{"formula": "langasite-type Sr₃Fe₃Si₂SbO₁₄", "case": "parallel spins", "xc": "PBEsol", "unit cell dimension a [Å]": 8.301, "lattice constant c [Å]": 5.147, "crystal density [g cm⁻³]": 4.500, "average nearest-neighbor distance [Å]": 1.852, "observed": "Sr3Fe3Si2SbO14 (P321): a = 8.289, c = 5.144 Å (295 K, X-ray powder diffraction)"}
{"formula": "TiPSe", "sg": "Immm, no. 71", "xc": "r²SCAN", "unit cell dimension a [Å]": 3.400, "cell parameter along the b axis [Å]": 4.853, "lattice constant c [Å]": 12.11, "crystal density [g cm⁻³]": 5.246, "average nearest-neighbor distance [Å]": 2.506}
{"formula": "szomolnokite (FeSO₄·H₂O)", "xc": "r²SCAN", "unit cell dimension a [Å]": 6.993, "cell parameter along the b axis [Å]": 7.635, "lattice constant c [Å]": 7.597, "beta [deg]": 115.96, "observed": "a = 7.086, b = 7.55 Å (295 K, synchrotron powder X-ray diffraction, on the paper's own axes)"}
{"formula": "NbW₃S₃Se₅", "sg": "P3m1, no. 156", "case": "2 GPa", "xc": "r2SCAN+D3(BJ)", "unit cell dimension a [Å]": 3.263, "lattice constant c [Å]": 24.87, "crystal density [g cm⁻³]": 8.221, "average nearest-neighbor distance [Å]": 2.487, "shortest center-to-vertex distance in the W coordination polyhedron [Å]": 2.415, "distance from tungsten to the furthest atom in its first coordination sphere [Å]": 2.527}
{"formula": "NbI5", "sg": "P-1", "xc": "LAK", "unit cell dimension a [Å]": 7.262, "cell parameter along the b axis [Å]": 7.849, "lattice constant c [Å]": 10.683, "interaxial angle alpha [deg]": 108.81, "beta [deg]": 91.30, "lattice angle γ [deg]": 116.09, "observed": "a = 7.591, b = 10.322, c = 6.977 Å (X-ray diffraction, on the paper's own axes)"}
{"formula": "GdCOB", "sg": "Cm, no. 8", "xc": "HSEsol", "unit cell dimension a [Å]": 8.022, "cell parameter along the b axis [Å]": 15.877, "lattice constant c [Å]": 3.525, "beta [deg]": 101.30, "observed": "a = 8.105, b = 16.032, c = 3.56 Å (295 K, powder XRD, on the paper's own axes)"}
{"formula": "ordered AlAs₀.₄Sb₀.₆", "sg": "R3̄m, no. 166", "case": "+2% axial strain in the [0001] direction", "xc": "r²SCAN", "unit cell dimension a [Å]": 3.822, "lattice constant c [Å]": 50.95, "crystal density [g cm⁻³]": 5.022, "average nearest-neighbor distance [Å]": 2.728, "shortest center-to-vertex distance in the Al coordination polyhedron [Å]": 2.645, "distance from aluminum to the furthest atom in its first coordination sphere [Å]": 2.918}
{"formula": "NiFe", "sg": "C2/m, no. 12", "xc": "PBEsol", "unit cell dimension a [Å]": 3.489, "cell parameter along the b axis [Å]": 3.490, "lattice constant c [Å]": 3.533, "crystal density [g cm⁻³]": 8.843, "average nearest-neighbor distance [Å]": 2.467, "average distance from Ni to its 12 nearest neighbors [Å]": 2.478, "observed": "NiFe (tetrataenite, P4/mmm): density = 8.28 g/cm³"}
{"formula": "GaAlS₂Se", "sg": "Cm, no. 8", "case": "+0.5% (100) biaxial strain", "xc": "r²SCAN", "unit cell dimension a [Å]": 12.42, "cell parameter along the b axis [Å]": 3.771, "lattice constant c [Å]": 5.505, "crystal density [g cm⁻³]": 3.413, "average nearest-neighbor distance [Å]": 2.265, "shortest center-to-vertex distance in the Ga coordination polyhedron [Å]": 2.210}
{"formula": "anti-ReO3 copper nitride", "xc": "r²SCAN", "unit cell dimension a [Å]": 3.793, "observed": "a = 3.807 Å (ReO3 type)"}
{"formula": "C₇H₆N₂", "sg": "P2₁, no. 4", "case": "2 GPa", "xc": "HSE06+D3", "unit cell dimension a [Å]": 7.063, "cell parameter along the b axis [Å]": 5.538, "lattice constant c [Å]": 7.367, "crystal density [g cm⁻³]": 1.542, "average nearest-neighbor distance [Å]": 1.128, "shortest center-to-vertex distance in the N coordination polyhedron [Å]": 1.028}
{"formula": "C₈H₄N₂S₂", "sg": "P2₁/c, no. 14", "xc": "HSE06+D3", "unit cell dimension a [Å]": 3.972, "cell parameter along the b axis [Å]": 16.04, "lattice constant c [Å]": 7.181, "crystal density [g cm⁻³]": 1.653, "average nearest-neighbor distance [Å]": 1.263, "cell angle beta (conventional cell) [deg]": 122.4}
{"formula": "Hf₂Ta₂S₅Se₃", "sg": "P3m1, no. 156", "case": "6 GPa", "xc": "r2SCAN+D3(BJ)", "unit cell dimension a [Å]": 3.466, "lattice constant c [Å]": 22.50, "crystal density [g cm⁻³]": 7.918, "average nearest-neighbor distance [Å]": 2.503, "shortest center-to-vertex distance in the S coordination polyhedron [Å]": 2.463, "distance from sulfur to the furthest atom in its first coordination sphere [Å]": 2.477}
{"formula": "NaCrSi2O6", "sg": "C2/c", "xc": "r2SCAN0", "unit cell dimension a [Å]": 9.536, "cell parameter along the b axis [Å]": 8.667, "lattice constant c [Å]": 5.255, "beta [deg]": 107.79, "observed": "a = 9.579, b = 8.722, c = 5.267 Å (single crystal, 297 K, single-crystal X-ray diffraction, on the paper's own axes)"}
{"formula": "Zn₄S₂SeTe", "sg": "Pm, no. 6", "case": "Al-on-Zn substitution (AlZn) (next to 3 S and 1 Se), biaxial ε∥ = -2.4% in (001) ∥ {10-10}_hex of the parent lattice, 25% Al-doped", "xc": "PBEsol", "unit cell dimension a [Å]": 6.349, "cell parameter along the b axis [Å]": 3.866, "lattice constant c [Å]": 7.368, "⟨d⟩ from the doped site to its 4 NNs [Å]": 2.362, "relative change in mean atomic volume [%]": 5.383}
{"formula": "Hf2Ru", "sg": "P-3m1", "xc": "r²SCAN", "unit cell dimension a [Å]": 4.726, "lattice constant c [Å]": 5.664, "crystal density [g cm⁻³]": 13.89, "average nearest-neighbor distance [Å]": 2.788}
{"formula": "Mg2Cd2HgTe5", "sg": "R3m", "xc": "r²SCAN", "unit cell dimension a [Å]": 4.620, "lattice constant c [Å]": 56.34, "crystal density [g cm⁻³]": 5.320, "average nearest-neighbor distance [Å]": 2.817}
{"formula": "α-bismuth selenide", "xc": "LAK", "unit cell dimension a [Å]": 4.263, "lattice constant c [Å]": 30.432, "observed": "a = 4.14, c = 28.701 Å (rhombohedral, 300 K, hexagonal setting, powder XRD)"}
{"formula": "Ca₄Al₃Si", "sg": "Pmm2, no. 25", "case": "As-on-Si substitution (AsSi), 1 in every 4 substituted", "xc": "r²SCAN", "unit cell dimension a [Å]": 4.295, "cell parameter along the b axis [Å]": 4.420, "lattice constant c [Å]": 11.41, "⟨d⟩ from the doped site to its 2 NNs [Å]": 2.668, "relative change in mean atomic volume [%]": -0.283}
{"formula": "Ba₃Cu₄Sb₄", "sg": "C2/m, no. 12", "case": "8 GPa", "xc": "r²SCAN", "unit cell dimension a [Å]": 26.03, "cell parameter along the b axis [Å]": 4.458, "lattice constant c [Å]": 4.579, "crystal density [g cm⁻³]": 7.313, "average nearest-neighbor distance [Å]": 2.742, "shortest center-to-vertex distance in the Sb coordination polyhedron [Å]": 2.496}
{"formula": "chalcopyrite zinc silicon nitride", "case": "Ga-on-Zn substitution (GaZn), 1 in every 10 substituted", "xc": "r²SCAN", "unit cell dimension a [Å]": 4.450, "lattice constant c [Å]": 8.341, "⟨d⟩ from the doped site to its 4 NNs [Å]": 2.002, "relative change in mean atomic volume [%]": 0.958}
{"formula": "chalcostibite CuSbS2", "sg": "Pnma", "xc": "r²SCAN", "unit cell dimension a [Å]": 6.083, "cell parameter along the b axis [Å]": 3.791, "lattice constant c [Å]": 14.56, "crystal density [g cm⁻³]": 4.933, "average nearest-neighbor distance [Å]": 2.328, "observed": "a = 6.018, b = 3.796, c = 14.495 Å (diffraction, on the paper's own axes), density = 4.95 g/cm³ (chalcostibite)"}
{"formula": "alpha-manganese sulfate", "xc": "HSEsol", "unit cell dimension a [Å]": 5.239, "cell parameter along the b axis [Å]": 8.042, "lattice constant c [Å]": 6.767, "observed": "a = 5.267, b = 8.046, c = 6.848 Å (diffraction, on the paper's own axes)"}
{"formula": "Ti₅C₄N", "sg": "Immm, no. 71", "case": "+0.75% (010) biaxial strain", "xc": "r²SCAN", "unit cell dimension a [Å]": 3.075, "cell parameter along the b axis [Å]": 4.292, "lattice constant c [Å]": 15.38, "crystal density [g cm⁻³]": 4.932, "average nearest-neighbor distance [Å]": 2.146, "shortest center-to-vertex distance in the N coordination polyhedron [Å]": 2.146}